First-principles data

compound & space group & method & remark & bulk elastic modulus [GPa] & observed \\
\hline
C$_{10}$H$_6$CrO$_5$ & P-1 & r2SCAN+rVV10 & - & 13 & - \\
Ru$_2$Ge & Pnma & DFT (r2SCAN) & - & 255 & - \\
schreibersite (Fe$_2$NiP) & - & DFT (r2SCAN) & - & 182 & - \\
NaSr$_2$Ti$_3$ON$_5$ & P4/nmm & DFT (r2SCAN) & - & 119 & - \\
Cs$_3$Sb$_2$Br$_9$ & P-3m1 & r2SCAN+rVV10 & - & 16 & bulk modulus 13.1 GPa (trigonal layered halide perovskite, powder, high-pressure synchrotron XRD) \\
Pt$_8$Ni & I4/mmm & DFT-PBEsol & - & 280 & - \\
Y$_4$BiAs$_2$Se & P2/m & r2SCAN+rVV10 & - & 77 & - \\
FeIrCu2 & P4mm & DFT-PBEsol & not the ground state & 174 & - \\
M'-YTaO$_4$ & - & DFT (r2SCAN) & - & 157 & - \\
AgCuCdSiSe$_4$ & Pc & DFT (r2SCAN) & - & 59 & - \\
BaDyCuTe$_3$ & Cmcm & r2SCAN+rVV10 & - & 43 & - \\
Y$_4$SiS$_3$ & Pm-3m & DFT (r2SCAN) & - & 89 & - \\
Ag$_2$CuSbTe$_4$ & I-42m & SevenNet-l3i5 (machine-learned potential) & - & 36 & - \\
beta-PbF$_2$ & - & DFT-PBE & - & 67 & bulk modulus 63 GPa (at 296 K, from adiabatic elastic data) \\
monoclinic As2Se3 & P21/c & r2SCAN+rVV10 & - & 21 & As2Se3 (amorphous): bulk modulus 14 GPa (adiabatic) \\
La2AlPtGe2 & Pc & PET-OMAD-S (machine-learned potential) & - & 83 & - \\